Computed values

BeSiSb2 (I-42d), (110) surface, 8.2 Å film by LDA (remark: doubtful: it includes the strain energy of another functional's geometry) → surface energy σ 0.98 J/m²
Mg2Sn3O8 (P4332, no. 212) by G0W0 from r²SCAN (with r²SCAN's spin-orbit coupling added) → minimum vertical band gap from one-shot GW with spin-orbit coupling 5.01 eV, theoretical energy of the minimum direct gap above Eg in G₀W₀ with SO coupling 0.00 eV
Mn3O5F (P-1, no. 2) by r²SCAN+U → magnetization 1.32 T, P(EF) 100 %
CaYZn2Ga2 (P-3m1) by SevenNet-l3i5 (machine-learned potential) → formation enthalpy -0.52 eV atom⁻¹
Ag2HgSiSe4 (I-4, no. 82) by r²SCAN+rVV10 → formation enthalpy -0.30 eV atom⁻¹
AuSn2 (Pnnm, no. 58) by PET-OMat-S (machine-learned potential) → volume per atom 26.8 Å3/atom; vs observed: AuSn2 (Pbca): volume 23.88 Å³/atom (diffraction)
BaSrICl3 (R3m, no. 160) by r2SCAN → theoretical minimum direct energy gap 5.328 eV
magnesium thiogallate (MgGa2S4) (I-42m, no. 121) by r2SCAN → energy separation between the two highest valence bands 0.00 eV
BaNb2O6 (C2/m), at 300 K by r2SCAN → median heat-carrier speed in the most thermally conductive direction 2.3 km s⁻¹, median lifetime of heat-carrying phonons along the direction of highest thermal conductivity 2.2 ps
Ag2NiCr2S6 (100) (C2/m, no. 12), terminated by S over 2 S by r2SCAN → energy of occupied surface states above the valence band maximum 0.14 eV, directionally averaged tensile surface stress 0.3 N/m
BaRhRuO6 (P312), (0001) surface, ending in half a plane of Ba over 3 O by r2SCAN → vacuum work function 3.04 eV
Ho3Co2Ge3 (100) (Cmcm, no. 63), terminated by Ho3Co2Ge3 over Ho3Co2Ge3 by r2SCAN → outward displacement of the outermost Ho atoms relative to the slab centre -0.05 Å, outward displacement of the outermost Co atoms relative to the slab centre -0.08 Å
C10H10N2NaO4ReS2 (P-1) by r²SCAN+rVV10 → second-order elastic constant C45 2.1 GPa, second-order elastic constant C46 -0.1 GPa, second-order elastic constant C56 -0.3 GPa
La0.7Y0.3O1.29N0.14/4H-SiC by r²SCAN with hybrid band edges (remark: a learned potential made the glass; this method failed a lab check: barrier for electrons) → conduction band offset ΔEc (positive if lower in 4H-SiC) 0.035 eV
CuMg2AlSe4 (I-42m, no. 121) by r2SCAN → formation enthalpy -1.10 eV atom⁻¹
CuGaTeSe (I212121, no. 24) by HSE06 → theoretical band gap 1.23 eV; vs observed: CuGaTeSe (I-42d): band gap 1.4 eV (film, optical transmittance and reflectance)